With DFT-r2SCAN, we obtain for the neutral V_Ge defect (site 4 of 8) in monoclinic TaMo₂RuGe₈ [Pm] (simulation box of 24 atoms) a density of states within about 0.4 eV of the Fermi energy of 0.394 states/eV per atom.

With GAM, we obtain for the Si_Ge defect (9-fold site) in orthorhombic Zr₅Ge₃ [Fmmm] (1-in-12 replacement) a density of states within about 0.4 eV of the Fermi energy of 0.897 states/eV per atom.

Calculations on cubic GeP₂ [Pa3̄] with DFT (LDA) yield a density of states within about 0.4 eV of the Fermi energy of 0.261 states/eV per atom.

Calculations on orthorhombic La₂BiTe [Pmmn] with DFT-r2SCAN yield a density of states within about 0.4 eV of the Fermi energy of 0.522 states/eV per atom and an energy relative to the ordered I41/amd structure of 4.020 meV/atom.

With mTASK, we obtain for monoclinic PtMoO₄ [P2/c] (fixed NiMoO₄ cell) a density of states within about 0.4 eV of the Fermi energy of 0.185 states/eV per atom.

Calculations on the neutral V_O defect (next to 2 Ni) in rhombohedral BiInNi₂O₆ [R3] (simulation box of 40 atoms) with DFT-HSE06 yield a density of states within about 0.4 eV of the Fermi energy of 0.026 states/eV per atom, a spin polarization near the Fermi level of 37.65 %, a total spin moment per cell of 10 Bohr magnetons and a max. atomic spin moment ms of 1.651 Bohr magnetons.

With DFT-HSE06, we obtain for tetragonal Sr₂Mg₃GaSn₄ [P4̄m2] a density of states within about 0.4 eV of the Fermi energy of 0.220 states/eV per atom.

Calculations on trigonal Sc₃NiGa₃Ge₂ [P31m] with DFT-PBEsol yield a density of states within about 0.4 eV of the Fermi energy of 0.478 states/eV per atom.

With DFT-r2SCAN, we obtain for the neutral V_C defect (site 1 of 4) in monoclinic NbTi₅C₆ [P2/m] (simulation box of 24 atoms) a density of states within about 0.4 eV of the Fermi energy of 0.263 states/eV per atom.

Calculations on orthorhombic Hf₂ZrZnP [Cmc2₁] with DFT-HSE06 yield a density of states within about 0.4 eV of the Fermi energy of 0.538 states/eV per atom.

With DFT-PBEsol, we obtain for Pt substituting for Ni (next to 4 Fe, 4 Mn and 4 Ni) in Mn2Fe2Ni3 [I4mm] (16.7% Pt) (remark: doubtful) a density of states within about 0.4 eV of the Fermi energy of 1.203 states/eV per atom, a spin polarization near the Fermi level of 10.70 %, a total spin moment per cell of 10.02 Bohr magnetons and a max. atomic spin moment ms of 2.512 Bohr magnetons.

Calculations on Sn4ZrSTe9 [Cm] with rVV10 yield a density of states within about 0.4 eV of the Fermi energy of 0.582 states/eV per atom.

Calculations on the neutral Pd_Ag defect in tetragonal Pd₆AuAg [P4/mmm] (simulation box of 32 atoms) with r²SCAN+SOC yield a density of states within about 0.4 eV of the Fermi energy of 1.273 states/eV per atom.

Calculations on Cu3Au-type CrPt₃ with DFT (LDA) yield a density of states within about 0.4 eV of the Fermi energy of 1.063 states/eV per atom, a spin polarization near the Fermi level of 59.76 %, a max. atomic spin moment ms of 2.551 Bohr magnetons, a magnetocrystalline anisotropy energy (positive for an easy axis) of 0.000 meV/atom, a K_MCA (> 0 for an easy axis) of 0.000 MJ/m³ and an orbital part of the moment on the most strongly magnetic element of 0.103 Bohr magnetons. When it is measured, the ordered moment is 2.88 μB (for Cr, polarized neutron diffraction).

With HSE03, we obtain for the neutral V_Sn defect in orthorhombic Pt₅Sn [Cmmm] (simulation box of 36 atoms) a density of states within about 0.4 eV of the Fermi energy of 0.681 states/eV per atom.

Calculations on MgCuAs [P4/nmm] with rVV10 yield a density of states within about 0.4 eV of the Fermi energy of 0.092 states/eV per atom.

Calculations on the neutral V_Al defect (site 1 of 2) in monoclinic HfZr₂Rh₂NiAl₃ [Cm] (simulation box of 27 atoms) with DFT-r2SCAN yield a density of states within about 0.4 eV of the Fermi energy of 0.537 states/eV per atom.

Calculations on the neutral V_Sn defect in orthorhombic ordered Sn₀.₂₅Ge₀.₇₅ [Cmcm] (simulation box of 32 atoms) with DFT-PBEsol yield a density of states within about 0.4 eV of the Fermi energy of 0.264 states/eV per atom.

Calculations on trigonal NbSeS [P3̄m1] (periodic 4/4 multilayer) with GFN1-xTB (tight binding) (remark: doubtful: it relaxed to a cell whose proportions differ from the given one's by over 8%) yield a density of states within about 0.4 eV of the Fermi energy of 0.997 states/eV per atom.

Calculations on orthorhombic Ti₅Ga₂Sn [Fmmm] with r²SCAN-L yield a density of states within about 0.4 eV of the Fermi energy of 1.240 states/eV per atom.

With rev-vdW-DF2, we obtain for tetragonal Mg₂Y₆Ga₃Si [I4mm] a density of states within about 0.4 eV of the Fermi energy of 0.701 states/eV per atom.

With r²SCAN+D3(BJ)-ATM, we obtain for the neutral Alᵢ defect in tetragonal YAlSn₂ [P4/mmm] (simulation box of 32 atoms) a density of states within about 0.4 eV of the Fermi energy of 0.392 states/eV per atom.

Calculations on Y substituting for Zr in ZrRu3C [Pm-3m] (1 in 8) with r²SCAN+D3(BJ) yield a density of states within about 0.4 eV of the Fermi energy of 0.315 states/eV per atom.

With DFT-PBEsol, we obtain for the neutral Ti_Fe defect in cubic Ti₂FeIr [Fm3̄m] (simulation box of 32 atoms) a density of states within about 0.4 eV of the Fermi energy of 0.724 states/eV per atom, a spin polarization near the Fermi level of 28.01 %, a total spin moment per cell of 3.383 Bohr magnetons and a max. atomic spin moment ms of 0.934 Bohr magnetons.

With DFT-PBEsol, we obtain for the Zn_Mg defect (next to 3 Ni and 5 Rh) in rhombohedral Mg₄Rh₃Ni [R3̄m] (1-in-16 replacement) a density of states within about 0.4 eV of the Fermi energy of 0.630 states/eV per atom.

With OFR2, we obtain for tetragonal CrZr₂NbN₄ [I4̄m2] (ferromagnetic (110) sheets with alternating magnetization) a density of states within about 0.4 eV of the Fermi energy of 0.458 states/eV per atom and a max. atomic spin moment ms of 2.703 Bohr magnetons.

With DFT-HSE06, we obtain for A15 V₃Pd a density of states within about 0.4 eV of the Fermi energy of 0.891 states/eV per atom.

With DFT-PBEsol, we obtain for tetragonal W₂C [I4/mcm] a density of states within about 0.4 eV of the Fermi energy of 0.525 states/eV per atom and a highest phonon frequency at q = 0 for the cell used in the calculation of 662.6 cm-1.

With DFT (LDA), we obtain for the neutral V_Pt defect (site 1 of 3) in tetragonal Ba₂Pt₄NiGe₃ [P4̄m2] (simulation box of 30 atoms) a density of states within about 0.4 eV of the Fermi energy of 0.793 states/eV per atom.

Calculations on CaCoRuGe2 [F222] (I-4m2 order) with vdW-DF3-opt2 yield a density of states within about 0.4 eV of the Fermi energy of 0.557 states/eV per atom.

With DFT-r2SCAN, we obtain for rhombohedral SnSi₃C [R3m] a density of states within about 0.4 eV of the Fermi energy of 0.131 states/eV per atom.

Calculations on tetragonal WCu₆Ni [P4/mmm] with DFT-r2SCAN (remark: doubtful) yield a density of states within about 0.4 eV of the Fermi energy of 0.883 states/eV per atom.